Calculated properties

* LaAu₉Sn₂ [#166]: r²SCAN energy above hull 105 meV/atom, cohesive energy 3.66 eV/atom, states at Fermi level 0.42 per eV per atom, unenhanced Sommerfeld coefficient 12.0 mJ/(mol K²), density 14.23 g/cm³, formation energy with spin-orbit coupling -0.226 eV/atom
* Hf₂MnIr [#225]: PBEsol+DMFT electronic heat capacity coefficient γ 2.064 mJ/(mol K²)
* PdNiP [#189], keeping the PdNiAs lattice: PBEsol+DMFT electronic heat capacity coefficient γ 5.589 mJ/(mol K²)
* B2 cesium iodide (CsI): PET-OMAD-S (machine-learned potential) mean linear thermal expansion coefficient at 300 K 43.52 10⁻⁶/K, mean Grüneisen parameter at 300 K 1.751, heat capacity at constant pressure at 300 K 53.04 J/(mol K), entropy at 298.15 K 123.12 J/(mol K) [experiment: linear thermal expansion coefficient 50 10⁻⁶/K (cubic, single crystal), Grüneisen parameter 2 (298.15 K, thermodynamic), heat capacity 52.2 J/(mol K), standard entropy 123.05 J/(mol K) (298.15 K)]
* RbSF₅ [#62]: r²SCAN+rVV10, harmonic highest phonon by r2SCAN with dispersion forces 784 cm⁻¹, vibrational entropy at 298 K by r2SCAN with dispersion forces 198.1 J/(mol K), frequency of the most imaginary phonon by r2SCAN with dispersion forces (negative, or 0 if there is none) 0 cm⁻¹
* ZrCo₄Ag [#216]: r²SCAN energy above hull 80 meV/atom, cohesive energy 4.66 eV/atom, states at Fermi level 1.01 per eV per atom, unenhanced Sommerfeld coefficient 14.28 mJ/(mol K²), density 8.95 g/cm³
* Pd₇ZnP₂Te₂ [#139]: r²SCAN energy above hull 79 meV/atom, cohesive energy 3.87 eV/atom, states at Fermi level 0.39 per eV per atom, unenhanced Sommerfeld coefficient 11.0 mJ/(mol K²), density 8.64 g/cm³, formation energy with spin-orbit coupling -0.415 eV/atom
* CaFeIrGe₂ [#119]: r²SCAN energy above hull 36 meV/atom, cohesive energy 4.84 eV/atom, states at Fermi level 0.36 per eV per atom, unenhanced Sommerfeld coefficient 4.30 mJ/(mol K²), density 8.23 g/cm³, formation energy with spin-orbit coupling -0.503 eV/atom